DFT results

| compound | space group | functional | remark | result | experiment |
|---|---|---|---|---|---|
| Ba3MnSn2O9 | P-3m1, no. 164 | r2SCAN+U and HSE06 | - | electronic permittivity 5.07; ionic permittivity 17.1; refractive index 2.25; birefringence 0.019; reflectance below the gap 0.148; electronic polarisability 27.5 Å³ per formula unit | - |
| K2PdAs2 | Cmcm | r2SCAN and r2SCAN+rVV10 | - | electronic permittivity 7.54; ionic permittivity 3.96; refractive index 2.75; birefringence 0.617; reflectance below the gap 0.217; electronic polarisability 22.4 Å³ per formula unit | - |
| GaP (gallium phosphide) | - | HSE06+D3 | - | electronic permittivity 8.79; lowest optical vibration at Γ 378 cm⁻¹; highest vibration at Γ, with the longitudinal shift 416 cm⁻¹ | electronic permittivity = 9.11 |
| CaCu3Ti4O12 (calcium copper titanate) | Im-3, no. 204 | hybrid DFT (HSE06) | - | electronic permittivity 5.83; refractive index 2.41; birefringence 0.000; reflectance below the gap 0.171; electronic polarisability 29.7 Å³ per formula unit | electronic permittivity = 6.5 (perovskite-derived cubic, single crystal, infrared reflectivity fit); CaCu3Ti4O12 (Im-3): refractive index = 2.85 (film, at 532 nm) |
| scheelite-type silver periodate | - | hybrid DFT (HSE06) | - | electronic permittivity 4.03; refractive index 2.01; birefringence 0.007; reflectance below the gap 0.112; electronic polarisability 10.2 Å³ per formula unit | - |
| Tl2CdGeTe4 | I-42m, no. 121 | r2SCAN and r2SCAN+rVV10 | - | electronic permittivity 11.9; ionic permittivity 14.3; refractive index 3.45; birefringence 0.089; reflectance below the gap 0.303; electronic polarisability 47.4 Å³ per formula unit | - |
| MgWO4 (magnesium tungstate) | P-1, no. 2 | DFT (r2SCAN) | - | electronic permittivity 2.62; lowest optical vibration at Γ 51 cm⁻¹; highest vibration at Γ, with the longitudinal shift 1020 cm⁻¹ | - |
| MgNiP4O12 | C2/c, no. 15 | r2SCAN+U and HSE06 | - | electronic permittivity 2.57; ionic permittivity 2.79; refractive index 1.60; birefringence 0.018; reflectance below the gap 0.054; electronic polarisability 17.2 Å³ per formula unit | - |
| C3H5CdNO2S | P212121, no. 19 | r2SCAN and r2SCAN+rVV10 | - | electronic permittivity 3.45; ionic permittivity 4.43; refractive index 1.86; birefringence 0.106; reflectance below the gap 0.090; electronic polarisability 13.5 Å³ per formula unit | - |
| HfTiF6 | R-3m | hybrid DFT (HSE06) | - | electronic permittivity 2.12; refractive index 1.46; birefringence 0.013; reflectance below the gap 0.035; electronic polarisability 9.12 Å³ per formula unit | - |
| SrCaZnP2 | Cmc21, no. 36 | DFT (r2SCAN) | - | electronic permittivity 8.16; ionic permittivity 7.68; refractive index 2.86; birefringence 0.144; reflectance below the gap 0.232; electronic polarisability 20.6 Å³ per formula unit | - |
| CoF2 | P42/mnm | hybrid DFT (HSE06) | - | electronic permittivity 2.41; refractive index 1.55; birefringence 0.025; reflectance below the gap 0.047; electronic polarisability 2.67 Å³ per formula unit | electronic permittivity = 2.25 (rutile, single crystal, in the basal plane, 300 K, infrared reflectivity), refractive index = 1.524 (at 589 nm, middle principal value) |
| Ba5Tm8Zn4O21 | I4/m | hybrid DFT (HSE06) | - | electronic permittivity 3.94; refractive index 1.99; birefringence 0.001; reflectance below the gap 0.109; electronic polarisability 61.5 Å³ per formula unit | - |
| Li2WO4 (lithium tungstate) | C2/m, no. 12 | r2SCANh | - | electronic permittivity 3.94; lowest optical vibration at Γ -204 cm⁻¹; highest vibration at Γ, with the longitudinal shift 914 cm⁻¹ | - |
| AlSe (aluminum monoselenide) | P63/mmc, no. 194 | hybrid DFT (HSE06) | - | electronic permittivity 5.85; refractive index 2.42; birefringence 0.319; reflectance below the gap 0.172; electronic polarisability 7.39 Å³ per formula unit | - |
| BaAl4O7 | Pnma, no. 62 | DFT (r2SCAN) | - | electronic permittivity 2.79; ionic permittivity 10.4; refractive index 1.67; birefringence 0.005; reflectance below the gap 0.063; electronic polarisability 14.5 Å³ per formula unit | - |
| Li4TaNb3O12 | R3, no. 146 | hybrid DFT (HSE06) | - | electronic permittivity 4.54; refractive index 2.13; birefringence 0.043; reflectance below the gap 0.130; electronic polarisability 27.3 Å³ per formula unit | - |
| Y2MoO6 | I41/acd, no. 142 | hybrid DFT (HSE06) | - | electronic permittivity 4.04; refractive index 2.01; birefringence 0.015; reflectance below the gap 0.113; electronic polarisability 13.9 Å³ per formula unit | - |
| AgAu3S2 | R-3m, no. 166 | hybrid DFT (HSE06) | - | electronic permittivity 7.13; refractive index 2.67; birefringence 0.308; reflectance below the gap 0.207; electronic polarisability 21.8 Å³ per formula unit | - |
| Hf2FePtSb2 | I-42d, no. 122 | hybrid DFT (HSE06) | - | electronic permittivity 15.7; refractive index 3.97; birefringence 0.039; reflectance below the gap 0.357; electronic polarisability 23.6 Å³ per formula unit | - |
| SiPN3 | P21, no. 4 | hybrid DFT (HSE06) | - | electronic permittivity 3.84; refractive index 1.96; birefringence 0.114; reflectance below the gap 0.105; electronic polarisability 6.50 Å³ per formula unit | - |
| NdSbO4 (neodymium orthoantimonate) | P21/c, no. 14 | hybrid DFT (HSE06) | - | electronic permittivity 3.93; refractive index 1.98; birefringence 0.056; reflectance below the gap 0.109; electronic polarisability 9.44 Å³ per formula unit | - |
| BaFe(AsO4)2 | C2/m, no. 12 | hybrid DFT (HSE06) | - | electronic permittivity 4.13; refractive index 2.03; birefringence 0.242; reflectance below the gap 0.116; electronic polarisability 20.7 Å³ per formula unit | - |
| MgO (magnesium oxide) | Pm-3m, no. 221 | hybrid DFT (HSE06) | - | electronic permittivity 3.36; refractive index 1.83; birefringence 0.000; reflectance below the gap 0.087; electronic polarisability 1.90 Å³ per formula unit | MgO (NaCl type, Fm-3m): electronic permittivity = 3; MgO (fcc, Fm-3m): refractive index = 1.736 (at 589 nm) |
| mullite-type NdMn2O5 | - | hybrid DFT (HSE06) | - | electronic permittivity 5.28; refractive index 2.30; birefringence 0.305; reflectance below the gap 0.155; electronic polarisability 13.1 Å³ per formula unit | - |
| Sr3Ga2S6 | C2/c, no. 15 | DFT (r2SCAN) | - | electronic permittivity 4.68; ionic permittivity 7.34; refractive index 2.16; birefringence 0.071; reflectance below the gap 0.135; electronic polarisability 35.8 Å³ per formula unit | - |
| GaNb3O9 | Pmc21, no. 26 | DFT (r2SCAN) | - | electronic permittivity 5.11; lowest optical vibration at Γ 38 cm⁻¹; highest vibration at Γ, with the longitudinal shift 993 cm⁻¹; mean frequency of the polar vibrations 164 cm⁻¹ | - |
| Ba2CrSbO6 | Fm-3m, no. 225 | r2SCAN+U and HSE06 | - | electronic permittivity 4.39; ionic permittivity 12.4; refractive index 2.09; birefringence 0.000; reflectance below the gap 0.125; electronic polarisability 16.6 Å³ per formula unit | - |
| orthorhombic La2CoO4 | - | hybrid DFT (HSE06) | - | electronic permittivity 4.57; refractive index 2.14; birefringence 0.081; reflectance below the gap 0.131; electronic polarisability 12.6 Å³ per formula unit | - |
| Sr4V4O11 | Cmmm | HSE06, on the structure from r2SCAN+U | relaxed again into space group C2/m | electronic permittivity 5.25 | - |
| CaZnNiF6 | P42nm, no. 102 | r2SCAN+U and HSE06 | - | electronic permittivity 2.21; ionic permittivity 4.29; refractive index 1.49; birefringence 0.030; reflectance below the gap 0.038; electronic polarisability 7.86 Å³ per formula unit | - |
| Cu3Nb2O8 | P-1, no. 2 | r2SCAN and HSE06 | - | electronic permittivity 4.76; ionic permittivity 10.0; refractive index 2.18; birefringence 0.250; reflectance below the gap 0.138; electronic polarisability 19.9 Å³ per formula unit | - |